Computed values

Crystal	Space group	Case	expt.	Functional	Mean atomic volume [Å3/atom]
alpha-SnO	P4/nmm	-	volume 17.48 Å³/atom (diffraction)	PBE0	18.1
Ta3W2Mo3	Imm2	+0.5% biaxial strain in the (010) plane	-	EAM (force field)	16.6
MoCo₄Al₅	P4/mmm, #123	-1% biaxial strain parallel to (100)	-	GGA-PBEsol	11.9
PbGeAs₂	I-42d, #122	-	-	HSE06+D3	24.4
Hf₂CrCd	P4/mmm, #123	-	-	MACE-MPA-0 (machine-learned potential)	19.2
AlSnF₅	P2₁/c, #14	-	-	r²SCAN	13.4
Sn₆SSeTe₄	P-3m1, #164	-	-	revTPSS	29.4
CaSb2O6	P4/mmm	-	CaSb2O6 (P-31m): volume 13.27 Å³/atom (294 K, diffraction)	r²SCAN	13.1
NiPd₂Pt₃	C2/c, #15	-	-	r²SCAN	14.6
Y₂AgAuTe	P-6m2, #187	under an applied pressure of 3 GPa	-	MACE-MPA-0 (machine-learned potential)	25.7
SrAuAs	P6₃/mmc, #194	-	-	optB88-vdW	25.1
V₂CP MAX phase	P6₃/mmc, #194	-	-	r²SCAN	11.0
SrAuIn₂Ge	I4mm, #107	-	-	GGA-PBEsol	24.0
Fe₃PtNi₄	Pmmm, #47	-	-	PET-OMat-S (machine-learned potential)	11.9
Sr8Ga16S31	P1	-	-	r²SCAN	23.9
LaPtAu₃	Imm2, #44	-	-	PET-MAD-S 1.6 (machine-learned potential)	21.0
Fe₇Pd	Im-3m, #229	-	-	HSEsol	12.3
Y₄Au₄SiGe₃	Cm, #8	+2.4% biaxial strain parallel to (010)	-	GGA-PBEsol	20.7
Sr₃MgV₂O₉	P-3m1, #164	-	-	PBE+U	12.1
Ra₃SrTe₄	Cmmm, #65	-	-	LDA	42.0
B₂PAs	P-4m2, #115	-	-	MACE-MPA-0 (machine-learned potential)	12.7
Y₂SbTe	R3m, #160	-	-	rSCAN	30.0
ScIrGa₃	Pm-3m, #221	-	-	r²SCAN	16.1
LiV₂O₂F	P-3m1, #164	-	-	r2SCAN+U	10.4